Computed values

crystal & space group & case & method & remark & volume [Å³/atom] & measured \\
\hline
AuSb & P21/m & - & WC & doubtful: it relaxed to a cell whose proportions differ from the given one's by over 8% & 22 & - \\
W$_{2}$MoS$_{6}$ & #8 & - & r2SCAN+D3(BJ) & - & 18 & - \\
SbAs & R3m & - & r2SCANh & - & 27 & SbAs (R-3m): volume = 25.35 Å³/atom (diffraction) \\
ZrC$_{0.233}$N$_{0.767}$ & #225 & random substitutional alloy & r2SCAN & - & 12 & - \\
Ni$_{2}$Ge$_{3}$S$_{3}$ & #148 & - & r2SCAN & - & 17 & - \\
Y3Ni2Sn4 & C2/m & - & r2SCAN & - & 23 & - \\
CsKI2 & P4/mmm & - & r2SCAN+rVV10 & - & 51 & - \\
HgP & R-3m & - & r2SCANh & - & 24 & - \\
CoGaGe & #129 & - & r2SCAN & - & 14 & - \\
As$_{8}$Te$_{3}$ & #166 & - & r2SCAN+D3(BJ) & - & 24 & - \\
Sc$_{3}$Ni$_{2}$Ga & #123 & - & PET-OMat-S (machine-learned potential) & - & 17 & - \\
InSiSe & #166 & - & r2SCAN+rVV10 & - & 26 & - \\
Mn$_{3}$Pd$_{5}$ & #65 & - & revTPSS & - & 14 & - \\
ScGaCu$_{2}$O$_{4}$ & #187 & 2 + 2 superlattice & PBEsol & - & 12 & - \\
Ni4Nb2O9 & Pbcn & - & r2SCAN+U & - & 11 & volume = 10.57 Å³/atom (diffraction) \\
BaLaMnTe$_{4}$ & #11 & - & r2SCAN+rVV10 & - & 34 & - \\
Sm$_{3}$Fe$_{4}$Ge$_{13}$ & #131 & - & r2SCAN & - & 17 & - \\
AuK4RbSb2 & R-3m & - & PBEsol & - & 36 & - \\
Sr2PbS3 & C2/c & - & LDA & - & 26 & - \\
PdAuIn$_{2}$ & #123 & at 5 GPa & HSE06 & - & 18 & - \\
TiPt$_{3}$Sb$_{5}$ & #4 & - & r2SCAN+rVV10 & - & 22 & - \\
Cu$_{2}$Al$_{3}$ & #164 & - & AM05 & - & 15 & - \\
SnSb$_{2}$Te$_{4}$ & #63 & - & r2SCAN+rVV10 & - & 33 & SnSb2Te4 (R-3m): volume = 31.94 Å³/atom (diffraction) \\
SrEuH$_{2}$Cl$_{2}$ & #99 & - & r2SCAN & - & 19 & - \\